First-principles data

Crystal & Space group & Case & Theory & Volume per atom [Å³/atom] & experiment \\
\hline
CsBiMgF6 & F-43m & - & HSE06 hybrid DFT & 17.9 & - \\
KBBF (KBe$_{2}$(BO$_{3}$)F$_{2}$) & - & - & HSE06 hybrid DFT & 12.1 & volume = 11.78 Å³/atom (diffraction) \\
Li$_{5}$GeN$_{3}$ & Imm2, #44 & - & r²SCAN+rVV10 & 8.9 & - \\
rock-salt CsH & - & - & DFT (PBE) & 33.2 & volume = 32.40 Å³/atom (diffraction) \\
Pb$_{2}$MgTeO$_{6}$ & Fm$\bar{3}$m, #225 & - & DFT (PBE) & 13.2 & volume = 12.72 Å³/atom (diffraction) \\
AlN & F-43m & - & DFT (PBE) & 10.7 & AlN (P63mc): volume = 10.43 Å³/atom (diffraction) \\
α-GeTe & R3m & at 1 GPa & DFT (PBEsol) & 25.7 & GeTe (Fm-3m) at ambient pressure: volume = 26.81 Å³/atom (diffraction) \\
CaMg$_{2}$Sb$_{2}$ & P$\bar{3}$m1, #164 & - & PET-MAD-S 1.6 (machine-learned potential) & 28.4 & volume = 28.51 Å³/atom (diffraction) \\
CsCl-type YAu & - & - & DFT (PBEsol) & 22.3 & volume = 22.54 Å³/atom (diffraction) \\
α-Sn & Fd-3m & at 2 GPa & GFN1-xTB (tight binding) & 33.3 & Sn (Fd-3m) at ambient pressure: volume = 34.19 Å³/atom (diffraction) \\
AlB2-type TaB2 & P6/mmm & - & DFT (PBEsol) & 9.0 & volume = 8.98 Å³/atom (diffraction) \\
zinc-blende HgSe & F$\bar{4}$3m, #216 & - & DFT (PBEsol) & 29.0 & volume = 28.07 Å³/atom (diffraction) \\
GeSb$_{2}$SeTe$_{3}$ & R3m, #160 & - & rev-vdW-DF2 & 29.9 & - \\
SrSn$_{2}$N$_{2}$ & R3m, #160 & - & r2SCAN meta-GGA & 19.8 & - \\
TiMoSi & P3m1, #156 & - & r2SCAN meta-GGA & 15.9 & - \\
MnO & I$\bar{4}$m2, #119 & - & DFT (PBEsol) & 12.0 & MnO (Fm-3m): volume = 11.02 Å³/atom (diffraction) \\